Computed values

- Pn-3m Ag2O(110) on Fm-3m K2PdCl6(110): r2SCAN+rVV10 with HSE06 band edges valence offset (film less substrate) 1.09 eV, conduction offset (film less substrate) -0.02 eV
- CsYHgSe3 (Cmcm): GW (G₀W₀@r2SCAN) computed band gap 2.83 eV; vs measured: band gap 2.54 eV (single crystal, (001) face, single-crystal optical absorption)
- orthorhombic Cu₂ZnTiS₂Se₂ (Fmm2, no. 42): DFT (r2SCAN) volume 20.3 Å³ per atom
- CuSO4 (I-4), on the lattice of AgSO4: DFT (r2SCAN) mean distance to the nearest neighbour 1.560 Å, mean distance from the Cu site to its 4 nearest neighbours 1.957 Å
- cubic K₂AgSb₃O₉ (Pn3̄, no. 201), Ag-site Sr (Sr_Ag), in the growth that favours it most: r2SCAN with HSE06 band edges formation energy with Fermi level in mid gap 0.74 eV
- monoclinic V₂Se₉ (vanadium selenide) (C2/c, no. 15), (111̄) facet, top layer Se, then Se and Se: r2SCAN+rVV10 moment within spheres of topmost atoms (V) 1.04 μB
- hexagonal intermetallic GaAl₅ (P6̄m2, no. 187), Ga-site In (In_Ga), 1 in 4: hybrid DFT (HSE06) density of states within about 0.4 eV of the Fermi level 0.334 states/eV per atom
- Ca3Mn2O7 (Cmc21), at 600 K: r2SCAN+U lattice thermal conductivity 2.8 W/(m K), isotopically pure lattice thermal conductivity 2.8 W/(m K), lattice thermal conductivity in 100 nm grains 2.4 W/(m K), lattice thermal diffusivity 0.80 mm²/s, isochoric heat capacity 3.48 MJ/(m³ K), heat capacity weighted anharmonic linewidth percent of frequency 5.3
- Ca2Cu3O5 (Immm): DFT (r2SCAN) (remark: has imaginary modes; without LO-TO splitting) highest zone-center phonon 621 cm⁻¹
- trigonal Li₃LaAs₂ (lithium lanthanum arsenide) (P3̄m1, no. 164): DFT (r2SCAN) volume 19.3 Å³ per atom
- monoclinic Be₂ZnSe₃ (beryllium zinc selenide) (Cc, no. 9), Se-site Sb (Sb_Se) (site 1 of 3), 1 in 18: mBJ net spin moment of the cell 1 μB, largest spin moment on one atom 0.265 μB
- orthorhombic ordered Zr₁.₅Ti₀.₅Sn (Ibam, no. 72): DFT (r2SCAN) states at Fermi level with spin-orbit coupling 0.58 per eV per atom
- orthorhombic intermetallic ScRh₆Al₅ (Cmmm, no. 65): DFT (r2SCAN) reflectance (450 nm) 44 %, reflectance (550 nm) 45 %, reflectance (633 nm) 48 %, reflectance (650 nm) 48 %
- half-Heusler TiPtSn, conduction-band electrons: r2SCAN+SOC (remark: The undoped crystal's own electrons and holes change the coefficient by 10 μV/K or more up to 10¹⁸ per cm³ at 600 K and up to 10¹⁹ at 900 K, and the second set's often at heavier doping and lower temperature too. Those values hang on the gap, and on giving electrons and holes the same relaxation time) Seebeck coefficient at 300 K (doping 1e+18 per cm³) -616 μV/K, Seebeck coefficient at 300 K (doping 1e+19 per cm³) -420 μV/K, Seebeck coefficient at 300 K (doping 1e+20 per cm³) -242 μV/K, Seebeck coefficient at 300 K (doping 1e+21 per cm³) -108 μV/K
- triclinic Ag₂Mn₃(P₂O₇)₂ (P1̄, no. 2): r2SCAN+U volume 11.9 Å³ per atom; vs measured: volume 12.12 Å³/atom (diffraction)
- Al2Ge2O7 (C2/c), Ge on Al's site: DD-RSH-CAM transition level above valence band (+1/-1) 6.25 eV, transition level below conduction band (+1/-1) 1.69 eV